First-principles data

| formula | space group | case | theory | remark | result | experiment |
|---|---|---|---|---|---|---|
| intermetallic HfTaCu₂ | P6̄m2, #187 | in the unit cell of TiTaCu₂ | r2SCAN+SOC | - | density of states within about 0.2 eV of the Fermi level 0.660 states/eV per atom; mean Fermi velocity 3.311 10⁵ m/s | - |
| VWGe4 | P4/mmm | - | GGA-PBE | - | density of states within about 0.2 eV of the Fermi level 0.393 states/eV per atom | - |
| L1₁-ordered PtCu | - | - | DFT-LDA | - | density of states within about 0.2 eV of the Fermi level 0.405 states/eV per atom; mean Fermi velocity 7.620 10⁵ m/s; Drude plasma energy (mean over directions) 7.198 eV; Drude plasma energy (in the basal plane) 8.079 eV; Drude plasma energy (along c) 4.986 eV; resistivity times mean free path, ρλ (mean over directions) 7.943 10⁻¹⁶ Ω m² | - |
| ZrHfNb2N4 | P-6m2 | - | DFT-LDA | - | density of states within about 0.2 eV of the Fermi level 0.361 states/eV per atom | - |
| RuO2 | P42/mnm | -1% uniaxial strain along [001] | r²SCAN | - | density of states within about 0.2 eV of the Fermi level 0.501 states/eV per atom; Drude plasma energy (mean over directions) 3.453 eV; Drude plasma energy (in the basal plane) 3.491 eV; Drude plasma energy (along c) 3.376 eV; resistivity times mean free path, ρλ (mean over directions) 13.41 10⁻¹⁶ Ω m²; resistivity times mean free path, ρλ (in the basal plane) 13.24 10⁻¹⁶ Ω m² | unstrained RuO2 (P42/mnm): plasma energy 5.22 eV (Drude term of Drude-Lorentz fit, bulk), plasma energy 3.16 eV (in the basal plane, reflectivity) |
| Al | - | biaxial ε∥ = +0.8%, (111) plane | DFT-LDA | - | density of states within about 0.2 eV of the Fermi level 0.385 states/eV per atom; mean Fermi velocity 14.95 10⁵ m/s; Drude plasma energy (mean over directions) 12.60 eV; Drude plasma energy (in the basal plane) 12.66 eV; Drude plasma energy (along c) 12.48 eV; resistivity times mean free path, ρλ (mean over directions) 4.907 10⁻¹⁶ Ω m² | unstrained Al (Fm-3m): plasma energy 12.3 eV (Drude fit to optical data), plasma energy 14.8 eV, plasma energy 14.98 eV, product of resistivity and mean free path 7.6 10⁻¹⁶ Ω m² (single crystal, by Fuchs' model, residual resistivity against thickness) |
| Ni3Si | Pm-3m | at 3 GPa | GGA-PBE | doubtful | density of states within about 0.2 eV of the Fermi level 0.455 states/eV per atom | - |
| tantalum molybdenum nitride (TaMoN) | R3m, #160 | - | DFT-LDA | - | density of states within about 0.2 eV of the Fermi level 0.582 states/eV per atom; mean Fermi velocity 4.140 10⁵ m/s | - |
| AlB2-type TaB2 | P6/mmm | - | RPBE | - | density of states within about 0.2 eV of the Fermi level 0.329 states/eV per atom; mean Fermi velocity 8.758 10⁵ m/s | - |
| zirconium telluride (ZrTe₂) | - | freestanding sheet, bilayer, 180° twist, Te on top of Te | optB88-vdW | - | density of states within about 0.2 eV of the Fermi level 0.287 states/eV per atom | - |
| intermetallic MnFePd₃Ni₃ | P4mm, #99 | -1.5% biaxial (001) strain at constant perpendicular cell length | GGA-PBE | - | density of states within about 0.2 eV of the Fermi level 0.670 states/eV per atom; spin polarisation near the Fermi level -34.59 %; largest spin moment on one atom 3.617 μB | - |
| hafnium titanium silicide (HfTiSi₂) | P4/mmm, #123 | - | r²SCAN | - | density of states within about 0.2 eV of the Fermi level 0.239 states/eV per atom; mean Fermi velocity 3.618 10⁵ m/s; Drude plasma energy (mean over directions) 2.203 eV; Drude plasma energy (in the basal plane) 2.222 eV; Drude plasma energy (along c) 2.164 eV; resistivity times mean free path, ρλ (mean over directions) 42.32 10⁻¹⁶ Ω m² | - |